DFT results

Formula	Space group	Case	Method	Remark	Result	measured
Sc3YO8	Cm	(010) biaxial strain, ε = -1.6%	DFT (PBEsol)	-	lowest optical phonon at the zone centre (negative if imaginary) 154.5 cm⁻¹; mean electronic relative permittivity 4.750; long-wavelength refractive index (mean over directions) 2.179	-
Cd2MgTe3	Cc	-	r2SCAN+rVV10	-	elastic constant (C11) 62.6 GPa; elastic constant (C12) 32.1 GPa; elastic constant (C13) 28.5 GPa; elastic constant (C22) 62.7 GPa; elastic constant (C23) 28.5 GPa; elastic constant (C33) 66.7 GPa	-
SnBa3O	Imma	-	r2SCAN meta-GGA	-	volume 32.7 Å³/atom	SnBa3O (Pm-3m): volume 32.34 Å³/atom (diffraction)
BiLuO4	P2_1/c	-	r2SCAN meta-GGA	-	computed least direct gap slope with log volume 0.54 eV; hydrostatic bulk modulus 95.4 GPa	-
film of Cr(110) on TiO2(101) (anatase structure)	-	-	r2SCAN+rVV10	this method failed a lab check: a work of adhesion's change between two substrates	work of separation 1.75 J/m²; work of adhesion (at most twice the metal's surface energy) 1.75 J/m²; contact angle 116 degrees	-
Cu5Pd4Ni	P4/mmm	-	r2SCAN meta-GGA	-	mean Bader basin volume (Ni) 11.2 Å³; mean Bader basin volume (Pd) 15.6 Å³; mean Bader basin volume (Cu) 10.9 Å³	-
a-ScO (atomic ratio Sc:O = 40:60)	-	C dopant on a Sc site (C_{Sc}), arithmetic mean over sites	r2SCAN meta-GGA	the same calculation in HSE06 failed its lab check; a learned potential made the glass	transition level above valence band (+1/0) 3.64 eV; transition level above valence band (0/-1) 2.51 eV; transition level above valence band (+1/-1) 3.08 eV	-
IrRhB	P2_1/m	-	r2SCAN meta-GGA	-	unscreened plasma energy of free electrons 6.12 eV; least unscreened plasma energy over polarisations 4.78 eV; plasmonic quality −ε1/ε2 at 633 nm 0.33; sunlight absorbed by an opaque piece 34 %; daylight through a 10 nm film 22 %; width of hyperbolic range 0.00 eV	-
K2MgGeS4	I-42m	(100) surface, 11.4 Å film	mBEEF	-	surface ionization energy 6.57 eV	-
α-Zn3P2O8	-	-	r2SCAN meta-GGA	-	volume 12.9 Å³/atom	volume 12.80 Å³/atom (diffraction)
TaRb3O4	Pnma	-	r2SCAN meta-GGA	-	magnetic moment 0.00 μB/atom	-
LaMo6Se4S4	P1	-	r2SCAN+rVV10	-	formation energy -1.02 eV/atom	-
Al2MgBaSi	Imm2	-	PET-MAD-S 1.6 (machine-learned potential)	-	shear modulus (Hill average) 37.22 GPa; Young's modulus (Hill average) 90.34 GPa; Poisson's ratio (Hill average) 0.214; longitudinal speed of sound in a polycrystal 5.464 km/s; transverse speed of sound in a polycrystal 3.297 km/s; elastic Debye temperature 378.2 K	-
GaHf2Sb3	P-4m2	wavelength: 633, thickness: 10	r2SCAN+rVV10, from the optical spectrum	-	plasma energy of the free electrons 4.16 eV	-
Mo2AlTlO8	P-3m1	-	r2SCAN meta-GGA	-	hole mass (in the ab plane) 2.4 m_e; hole mass (along c) 6.4 m_e	-
HgAsP	R3m	-	r2SCAN and r2SCAN+rVV10	-	electronic permittivity 13.4; ionic permittivity 0.39; refractive index 3.65; birefringence 0.592; reflectance below the gap 0.325; electronic polarisability 14.2 Å³ per formula unit	-
BaCa2Zn2	Cmmm	-	HSE06 hybrid DFT	without LO-TO splitting	highest zone-center phonon 169 cm-1	-
(001)-oriented SnCaLi2O4 surface	I-42m	-	r2SCAN meta-GGA	-	surface energy 0.79 J/m2	-
Ni3Sc4Si	Pmm2	-	r2SCAN meta-GGA	-	interband ε2 (3 eV) 12; interband ε2 (5 eV) 7.1	-
InZnMg	P-6m2	-	r2SCAN+SOC	-	volume 20.4 Å³/atom	-
C14H26Cl8Cu2N4O2	P-1	-	HSE06 hybrid DFT	-	sizes of the largest moments within atomic spheres (Cu) 0.71 μB	-
ordered Cd0.8Zn0.2Te	R3m	-	r2SCAN and r2SCAN+rVV10	signs depend on the cell's orientation	ions' part of the Pockels coefficient (r33) 0.58 pm/V; ions' part of the Pockels coefficient (r22) -0.47 pm/V; ions' part of the Pockels coefficient (r51) -0.37 pm/V; ions' part of the Pockels coefficient (r13) -0.24 pm/V	-
MnCuO3F	C2/m	-	r2SCAN+U	-	formation energy -1.37 eV/atom	-
Y3LaSe6	P2_1/m	-	r2SCAN+rVV10	-	density 5.42 g/cm³; energy above competing phases -11 meV/atom; cohesive energy 5.60 eV/atom	-
Ag2S2O7	P-1	electrons	r2SCAN + SOC	-	highest power factor over relaxation time (300 K) 3.0 ×10¹⁰ W/(m K² s); highest power factor over relaxation time (600 K) 8.1 ×10¹⁰ W/(m K² s); highest power factor over relaxation time (900 K) 15 ×10¹⁰ W/(m K² s)	-
CaPbC2O6	R-3	-	r2SCAN meta-GGA	-	computed least direct gap with spin-orbit coupling 4.22 eV	-
Na2USnS4	P2/m	-	HSE06 hybrid DFT	-	computed band gap 1.80 eV	-
AsSe2	C2	-	r2SCAN+rVV10	-	mean on site force constant (As) 134 N/m; mean on site force constant (Se) 112 N/m	-
Ga2Ni3Mg	P6/mmm	-	r2SCAN meta-GGA	-	mean Bader charge (Mg) 1.54 e; mean Bader charge (Ni) -0.68 e; mean Bader charge (Ga) 0.25 e	-
Y6P3TeS2	C2/m	-	r2SCAN meta-GGA	-	unscreened plasma energy of free electrons 4.02 eV; least unscreened plasma energy over polarisations 3.35 eV; lowest plasmon 1.76 eV; width of clear window above plasmon 0.36 eV; sunlight absorbed by an opaque piece 55 %; daylight through a 10 nm film 75 %	-
Fe0.5Mn0.5Pd	P4/mmm	random alloy	r2SCAN meta-GGA	-	mixing energy 71.2 meV/atom; interaction parameter 0.569 eV per shared site; net spin moment 2.01 μB/atom; density 9.32 g/cm³; volume above Vegard's law 1.5 %	-
K2PdS2	Immm	-	HSE06@PBE	-	computed band gap 2.21 eV	-